Calculated properties

AgAuSn [I4/mmm] by DFT (PBE) => compression modulus 81 GPa
zincblende ZnTe by DFT (PBEsol) => compression modulus 51 GPa [experiment: bulk modulus 51 GPa]
delta′-LiAl3 [Pm-3m] by DFT (PBE) => compression modulus 64 GPa
MoCo2Al [Fm-3m] by PET-OMat-S (machine-learned potential) => compression modulus 179 GPa
WRu2Al [Fm-3m] by DFT-LDA => compression modulus 293 GPa
SrI2 [Pnma] by r2SCAN+rVV10 => compression modulus 12 GPa
RuIr [P-3m1] by PET-OMAD-S (machine-learned potential) => compression modulus 348 GPa
TlYTe2 [P-3m1] by r2SCAN+rVV10 => compression modulus 36 GPa
NiAgCu2 [P4/mmm] by DFT (r2SCAN) => compression modulus 156 GPa
rutile GeO2 [P42/mnm] by DFT (PBEsol) => compression modulus 229 GPa [experiment: bulk modulus 259 GPa (single crystal, ultrasonics)]
YAuO2 [P63/mmc] by DFT (PBEsol) => compression modulus 126 GPa
ScInN2 [P3m1] by SevenNet-0 (machine-learned potential) => compression modulus 135 GPa
palladinite (PdO) by DFT (PBE) => compression modulus 157 GPa
Ru2GeSi [P4/mmm] by DFT (PBE) => compression modulus 227 GPa
pyrite-type PdSb2 by PET-OMAD-S (machine-learned potential) => compression modulus 95 GPa
BaPb2P2 [P-3m1] by PET-OMat-S+D3(BJ) (machine-learned potential) => compression modulus 38 GPa
half-Heusler MgNiSb by PET-OMAD-S (machine-learned potential) => compression modulus 88 GPa
MoSeTe [R3m] by PET-OMat-S+D3(BJ) (machine-learned potential) => compression modulus 55 GPa
InAlN2 [P3m1] by DFT (PBEsol) => compression modulus 162 GPa
sudburyite (PdSb) [P63/mmc] by DFT (PBEsol) => compression modulus 122 GPa
HfNi2 [Fd-3m], at the lattice parameters of YNi2 by DFT (PBEsol) => compression modulus 121 GPa
Zr2B2P [P-6m2] by DFT (r2SCAN) => compression modulus 191 GPa
SnSi5C3Ge3 [P3m1] by GFN1-xTB (tight binding) => compression modulus 102 GPa
InI [Cmcm] by PET-OMAD-S (machine-learned potential) => compression modulus 19 GPa
zircon-type YVO4 by DFT (r2SCAN) => compression modulus 139 GPa [experiment: bulk modulus 130 GPa (powder, high-pressure X-ray diffraction in nitrogen)]
ZrVMn [Imma] by MACE-MPA-0 (machine-learned potential) => compression modulus 172 GPa
μ-Nb7Ni6 by DFT (PBE) => compression modulus 198 GPa
IrZn [Pm-3m] by DFT (r2SCAN) => compression modulus 233 GPa
Cs2In3 [I4/mmm] by DFT (r2SCAN) => compression modulus 18 GPa
GdN3Se [Pm-3m] by DFT (r2SCAN) => compression modulus 166 GPa
Cs2HfF6 [P-3m1] by r2SCAN+rVV10 => compression modulus 30 GPa
FeBeSi [I4mm] by DFT (r2SCAN) => compression modulus 217 GPa